Oxygen (O)'s first electron affinity is 1.46 eV.

What is the first electron affinity of krypton (Kr)? It is zero or negative, since the atom doesn't bind an extra electron.

The first electron affinity of helium (He) is not positive, as its atom forms no stable anion.

In the gas phase, nickel (Ni) has a first electron affinity of 1.16 eV as a free atom.